First-principles data

## Rh$_3$Sn (Pm$\bar{3}$m, #221)
r2SCAN results
V/N: 15.1 A^3/atom

## LiCuAl$_5$ (P4/mmm, #123)
r2SCAN results
width of the energy window where the principal components of Re ε differ in sign: 0.00 eV
C*: 4
lightness L*: 88
CIELAB red–green component: -1
color coordinate b*: -4
smallest eigenvalue of the plasma frequency tensor: 6.83 eV

## orthorhombic BaCl2 (Pnma)
HSE06@PBE results
calculated smallest valence-to-conduction band gap at the same k-point: 6.332 eV

## 3C-SiC (F$\bar{4}$3m, #216), -1.6% uniaxial strain along [110]
GW (G₀W₀@PBE) results
calculated bandgap: 2.05 eV
experiment: unstrained SiC (β, sphalerite, F-43m): band gap = 2.3 eV (298 K)

## vacancy-ordered double perovskite Cs$_2$TeCl$_6$
PBEsol results
low-frequency dielectric constant: 7.5

## LiNbIrGa (F$\bar{4}$3m, #216)
PBE results
calculated bandgap: 0.39 eV

## ScTiRh$_2$ (Fm$\bar{3}$m, #225)
r2SCAN results
crystal density: 7.94 g cm⁻³
E$_{compound}$ − E$_{competing}$ phases: 46 meV per atom
cohesion energy: 5.80 eV/atom
total density of states (TDOS) at E$_F$: 0.92 per eV per atom

## PtPb$_2$ (I4/mcm, #140)
PBE results
V/N: 24.6 A^3/atom

## MgAgAs-type HfNiSn, at 8 GPa
PBEsol results
lattice parameter a: 5.933 Å
crystal density: 11.32 g cm⁻³
mean nearest-neighbor separation: 2.569 Å
minimum first-shell distance around Hf: 2.569 Å
longest Hf bond length in the first coordination shell: 2.569 Å
volume change: -4.947 %
experiment: HfNiSn (AgAsMg type, F-43m) at ambient pressure: density = 10.5 g/cm³ (powder, X-ray density); HfNiSn (half-Heusler, F-43m) at ambient pressure: a = 6.08 Å (synchrotron powder XRD)

## FeF4 (I4/m)
r2SCAN+U+rVV10 results
V/N: 11.9 A^3/atom

## ScMoTc$_2$ (Fm$\bar{3}$m, #225)
r2SCAN results
remark: the magnetic order is undecided
magnetic moment per atom: 0.08 μB per atom

## ZnGaSbTe (Pmn21)
r2SCAN+rVV10 results
V/N: 28.3 A^3/atom

## WO$_3$ (C2, #5)
r2SCAN+U results
formation enthalpy: -2.19 eV/atom
experiment: WO3 (P21/c): formation enthalpy = -842.9 kJ/mol

## Fe$_2$O$_3$·2H$_2$O (C2, #5)
PBE results
largest local moment: 3.23 Bohr magnetons
μ_0M_s: 0.00 T
energy change from FM to the most stable non-FM ordering: -581 meV per magnetic atom

## CsRbSr2F6 (R32)
r2SCAN results
crystal density: 4.04 g cm⁻³
E$_{compound}$ − E$_{competing}$ phases: 34 meV per atom
cohesion energy: 4.68 eV/atom

## fluorite-type LaH2 (Fm-3m), +1% biaxial strain in the (001) plane
PET-MAD-S 1.6 (machine-learned potential) results
total energy per atom referenced to zero strain: 0.805 meV per atom
mean in-plane stress σ$_∥$ (positive = tensile): 0.891 GPa